DFT results

Mg3BiN (Pm-3m), Co on Mg's site, in the growth that favours it most by r2SCAN with HSE06 band edges => formation energy (charge +2, Fermi level at VBM) 1.93 eV, formation energy (charge +1, Fermi level at VBM) 1.54 eV, formation energy (charge 0, Fermi level at VBM) 1.57 eV, formation energy (charge -1, Fermi level at VBM) 2.42 eV
Ti2Ni2Pd2InAl (P-4m2) by r2SCAN => optical reflectivity R at 450 nm 49 %, optical reflectivity R at 550 nm 48 %, optical reflectivity R at 633 nm 47 %, optical reflectivity R at 650 nm 46 %
Sr2Mn(CO3)F5 (P2_1/c) by HSE06 => largest absolute integrated magnetization in any Mn atomic sphere 3.33 μB
mercuric sulfide (HgS) (I-4m2) by HSE06 => V/N 26 Å³/atom; vs experiment: HgS (F-43m): volume = 25.05 Å³/atom (diffraction)
Y5Bi2O6F9 (Cmc2_1) by HSE06 => phonon mean free path at 50% cumulative lattice thermal conductivity at 300 K (BTE, HSE06) 1.4 nm, mean phonon thermal conductivity κph at 300 K for isotopically pure material (Boltzmann transport, HSE06) 1.29 W m-1 K-1, τ_4ph⁻¹/τ_tot⁻¹ for heat-carrying phonons at T = 300 K (HSE06, Boltzmann equation) 15.0 %
Zr4BiSb (I4mm) by r2SCAN => optical reflectivity R at 450 nm 39 %, optical reflectivity R at 550 nm 46 %, optical reflectivity R at 633 nm 52 %, optical reflectivity R at 650 nm 53 %
Y3GaO6 (R-3) by r2SCAN+rVV10 => shear modulus μ 64 GPa, E 169 GPa
Sr4Hf3O10 (I4/mmm) by r2SCAN (remark: without LO-TO splitting) => highest phonon wavenumber at q = 0 (without LO–TO splitting) 776 1/cm